{"formula": "CsI (CsCl type, Pm-3m, Z = 1, 288 K)", "source": "experimental", "volume of the conventional unit cell [Å³]": 94.88}
{"formula": "CaV3O7 (Pnma, 44 atoms per cell, 250 K, diffraction)", "source": "experimental", "volume of the conventional unit cell [Å³]": 572.6}
{"formula": "K4LiIO6 (Pbca, 96 atoms per cell, diffraction)", "source": "experimental", "volume of the conventional unit cell [Å³]": 1466}
{"formula": "BaHI (PbFCl type, P4/nmm, Z = 2)", "source": "experimental", "volume of the conventional unit cell [Å³]": 183.4}
{"formula": "MnTe (NiAs type, P63/mmc, 4 atoms per cell, composition may deviate from nominal)", "source": "experimental", "volume of the conventional unit cell [Å³]": 98.49}
{"formula": "TlBr (Pm-3m, 2 atoms per cell, 99.999% purity)", "source": "experimental", "volume of the conventional unit cell [Å³]": 63.32}
{"formula": "NaCoF3 (Pnma, 20 atoms per cell, 293 K, diffraction)", "source": "experimental", "volume of the conventional unit cell [Å³]": 236.7}
{"formula": "PbO (Pbcm, Z = 32, diffraction)", "source": "experimental", "volume of the conventional unit cell [Å³]": 1258}